{"compound": "GaGeMoO₆", "space_group": "P4₂nm", "method": "r2SCAN+U", "theoretical bandgap energy [eV]": 2.1}
{"compound": "beta-chromium(III) arsenate", "system": "calculated at 300 K", "method": "r2SCAN+U", "a-axis lattice thermal conductivity of a single 100 nm grain [W m-1 K-1]": 8.8, "phonon thermal conductivity in the b direction inside one 100 nm grain [W m-1 K-1]": 11, "phonon thermal conductivity in the c direction inside one 100 nm grain [W m-1 K-1]": 9.2}
{"compound": "Ti6AuIn", "space_group": "Pm-3", "system": "at 1.5 GPa", "method": "AM05", "theoretical bandgap energy [eV]": 0.0}
{"compound": "Ti₄Ir₃Cu", "space_group": "Fmmm", "method": "r²SCAN", "ωp [eV]": 3.91, "root-mean-square Fermi velocity [×10⁵ m/s]": 3.54, "λ × ρ0 [×10⁻¹⁶ Ω m²]": 12.2, "ωp,min [eV]": 3.15, "maximum plasma frequency [eV]": 4.68, "electrical resistivity times electron mean free path (ρ·λ) for transport along the best axis [×10⁻¹⁶ Ω m²]": 8.69}
{"compound": "MnMoF5", "space_group": "C2/c", "method": "r2SCAN+U", "remark": "elastically unstable", "density [g cm⁻³]": 4.01}
{"compound": "crystalline Mo₃WC₄–a-Al₂O₃ interface, interfacial oxygen 2 nm⁻²", "method": "r²SCAN", "remark": "a learned potential made the glass; this method failed its lab check", "Φm,eff [eV]": 4.965}
{"compound": "h-BN", "space_group": "P63/mmc", "system": "+2.4% shear strain between [11-20] and [0001]", "method": "HSE12s", "theoretical minimum vertical band gap [eV]": 6.154, "lab value": "BN (hexagonal (h-BN), P63/mmc): smallest direct gap 6.45 eV (film, doped, 300 K, photocurrent excitation spectroscopy)"}
{"compound": "Hf₂CoAl₃", "space_group": "Cmmm", "system": "lattice fixed to that of Ti₂CoAl₃", "method": "PBEsol+DMFT", "max. long-lived d moment (PM state) [Bohr magnetons]": 0.398, "maximum instantaneous local moment of a d shell [Bohr magnetons]": 1.480, "quasiparticle mass renormalisation": 1.311}
{"compound": "MgBeSe2", "space_group": "I-42d", "system": "neutral Mg vacancy, Mg-rich", "method": "r2SCAN+rVV10", "formation energy [eV]": 5.2}
{"compound": "RbMnW₂O₈", "space_group": "C2/m", "method": "r2SCAN+U", "abs(m_spin) on Mn (SOC) [Bohr magnetons]": 3.31}
{"compound": "LaAlGe (lanthanum aluminum germanide)", "space_group": "P6₃/mmc", "method": "r²SCAN", "unscreened Drude plasma frequency ħω_p [eV]": 2.75, "minimum unscreened plasma energy over polarizations [eV]": 2.36, "lowest volume plasmon energy Ep [eV]": 13.66, "quasi-static Q_LSPR (−ε1/ε2) at 633 nm": 0.14, "solar absorptance of an opaque sample [%]": 45, "daylight transmission at 10 nm thickness [%]": 34}
{"compound": "BaAuCu₂", "space_group": "R-3m", "method": "PBEsol", "E_form [eV atom⁻¹]": -0.2}
{"compound": "Ti2CuZn6", "space_group": "Cmmm", "method": "r²SCAN", "shear modulus of elasticity [GPa]": 54.0, "Young's modulus (Y) [GPa]": 138, "lateral contraction ratio ν": 0.28, "density [g cm⁻³]": 6.97, "K [GPa]": 106, "universal elastic anisotropy index": 0.47}
{"compound": "Ag₂VO₂(AsO₄)", "space_group": "P-1", "system": "Va_As, under the most favorable growth conditions for the defect", "method": "r2SCAN with HSE06 band edges", "defect formation energy of the -5 charge state for EF at the valence band edge [eV]": 14.75}
{"compound": "BaCd2Ge2", "space_group": "I4/mmm", "method": "MACE-MPA-0 (machine-learned potential)", "volume per atom [A^3/atom]": 26, "lab value": "volume 25.03 Å³/atom (298 K, diffraction)"}
{"compound": "Ta₂NbWRu₂", "space_group": "Cmmm", "system": "pressurized to 15 GPa", "method": "HSE06", "density of states N(E) averaged over approximately EF ± 0.2 eV [states/eV per atom]": 0.356}
{"compound": "P4/nmm BaZrN2(001) on Pnnm CaCl2(010)", "method": "r2SCAN+rVV10", "work of separation (WoS) [J/m^2]": 0.293, "shortest nearest-neighbour distance across the interface [Å]": 3.21, "interface dipole potential [eV]": -0.835}
{"compound": "LaSc2Si3", "space_group": "P4/mmm", "system": "on the lattice of LaSc2Al3", "method": "HSE06", "theoretical bandgap energy [eV]": 0.0}
{"compound": "rhombohedral Gd₂Fe₁₇", "method": "r²SCAN", "elastic tensor component C11 [GPa]": 227, "elastic tensor component C12 [GPa]": 86.1, "elastic tensor component C13 [GPa]": 88.4, "elastic tensor component C33 [GPa]": 236, "elastic tensor component C44 [GPa]": 76.8, "elastic tensor component C14 [GPa]": -4.2}
{"compound": "Ba3Cu2As4", "space_group": "C2/m", "method": "r2SCAN+rVV10", "imaginary part of the interband dielectric function at 0.5 eV": 19, "imaginary part of the interband dielectric function at 0.75 eV": 17, "imaginary part of the interband dielectric function at 1 eV": 17, "imaginary part of the interband dielectric function at 1.25 eV": 12, "imaginary part of the interband dielectric function at 1.5 eV": 11, "imaginary part of the interband dielectric function at 2 eV": 13}
{"compound": "hexagonal NbSi₂(0001) on hexagonal YGa₂(11-20)", "method": "r2SCAN+rVV10", "work of separation (WoS) [J/m^2]": 2.95, "shortest nearest-neighbour distance across the interface [Å]": 2.48, "contact potential difference Φ(film) − Φ(substrate) [eV]": -0.14}
{"compound": "LaAu2Si2", "space_group": "I4/mmm", "method": "r²SCAN", "resistivity × MFP, worst axis [×10⁻¹⁶ Ω m²]": 18.1}
{"compound": "(0 0 1)-oriented tetragonal bismuth chloride oxide surface", "space_group": "P4/nmm", "method": "r2SCAN+rVV10", "surface ionisation energy [eV]": 7.8}
{"compound": "Y₃IrPt₂Sn₃", "space_group": "P-62m", "method": "r²SCAN", "mean net atomic charge of Y from Bader analysis [e]": 1.75, "mean net atomic charge of Ir from Bader analysis [e]": -1.63, "mean net atomic charge of Pt from Bader analysis [e]": -1.87, "mean net atomic charge of Sn from Bader analysis [e]": 0.04}
{"compound": "MnFeW2P4", "space_group": "P-3m1", "system": "1 + 1 superlattice", "method": "PET-OMat-S (machine-learned potential)", "θD^el [K]": 459.1}
{"compound": "SrAg₂TeS", "space_group": "Cmcm", "method": "HSE06", "remark": "doubtful: the cell and its end members may not have kept one structure", "mixing energy relative to SrAg₂Te₂ and SrAg₂S₂ in the I4/mmm structure [meV atom⁻¹]": 9.986}
{"compound": "(1 1 0)-oriented Tb₆Al₃Sb surface", "space_group": "Pmc2₁", "method": "r²SCAN", "E_surf [J/m^2]": 1.1}
{"compound": "LiCu₃ZrSe₄", "space_group": "P-43m", "method": "SevenNet-0 (machine-learned potential)", "G_VRH [GPa]": 14.97, "VRH-averaged elastic modulus E [GPa]": 40.32, "C11 [GPa]": 67.83, "C12 [GPa]": 31.99, "C44 [GPa]": 13.27, "highest zone-center phonon frequency of the computed cell [cm⁻¹]": 314.9}
{"compound": "orthorhombic SiP", "space_group": "Cmc21", "system": "C on P's site, site 4a at 0 0.11 0.35, in the growth that favours it most", "method": "r2SCAN+rVV10 with HSE06 band edges", "defect formation energy of the +1 charge state for EF at the valence band edge [eV]": 2.30, "defect formation energy of the 0 charge state for EF at the valence band edge [eV]": 2.00, "defect formation energy of the -1 charge state for EF at the valence band edge [eV]": 2.91}
{"compound": "NiCo₃F₈", "space_group": "P1", "method": "r2SCAN+U", "elastic tensor component C24 [GPa]": 1.6, "elastic tensor component C25 [GPa]": 0.7, "elastic tensor component C26 [GPa]": -0.3, "elastic tensor component C34 [GPa]": 6.9, "elastic tensor component C35 [GPa]": 1.4, "elastic tensor component C36 [GPa]": -0.1}
{"compound": "I41md NbP(001) on P-6m2 NbN(10-10)", "method": "r2SCAN+rVV10", "shortest nearest-neighbour distance across the interface [Å]": 2.02}
{"compound": "Li₂MoTe₄", "space_group": "I-42m", "system": "pressurized to 1 GPa", "method": "GW (G0W0 from r2SCAN)", "theoretical minimum vertical band gap [eV]": 1.422}